DFT results

Mo2Hf2CN3 (P4/mmm) was studied in PBEsol+DMFT, where its electronic heat capacity coefficient γ equals 12.344 mJ/(mol K²).

TiNiCo6 (Fm-3m) was studied in PBEsol+DMFT, where its electronic heat capacity coefficient γ equals 89.20 mJ/(mol K²).

AlFe2Ti (P4/mmm) (biaxially strained by -1.5% in the (100) plane) was studied in PBEsol+DMFT, where its electronic heat capacity coefficient γ equals 15.860 mJ/(mol K²).

Within PBEsol+DMFT, the CoRh2Ru(110) surface (P4/mmm) (7.5 Å thin film) is found to have an electronic heat capacity coefficient γ of 46.52 mJ/(mol K²).

Within PBEsol+DMFT, NiAgI4 (C2) (+4.5% [010]/[100] shear strain) is found to have an electronic heat capacity coefficient γ of 24.534 mJ/(mol K²).

ordered Zr1.75Ti0.25N (Imm2) was studied in PBEsol+DMFT, where its electronic heat capacity coefficient γ equals 2.817 mJ/(mol K²).

NiSeS (P2_13) was studied in PBEsol+DMFT, where its electronic heat capacity coefficient γ equals 9.150 mJ/(mol K²).

A (001)-cut slab of VHf4C5 (roughly 11 Å in thickness, a {100} face of the cubic parent, outermost carbon substituted with boron) was studied in PBEsol+DMFT (remark: doubtful: the k-mesh, or the interpolation on it, may be too coarse), where its electronic heat capacity coefficient γ equals 6.99 mJ/(mol K²).

Within PBEsol+DMFT, VTaCN (P-3m1) is found to have an electronic heat capacity coefficient γ of 9.772 mJ/(mol K²).

Within PBEsol+DMFT, ZnNb2Hf2 (I4/mmm) is found to have an electronic heat capacity coefficient γ of 13.060 mJ/(mol K²).

Experimentally, unstrained NiSi (Pnma) has a Sommerfeld coefficient of 1.73 mJ/(mol K²). MnP-type nickel monosilicide (NiSi) (Pnma) (uniaxial strain ∥ [100]: +2%) was studied in PBEsol+DMFT, where its electronic heat capacity coefficient γ equals 1.202 mJ/(mol K²).

CoSbSe4 (C2/m) was studied in PBEsol+DMFT, where its electronic heat capacity coefficient γ equals 3.522 mJ/(mol K²).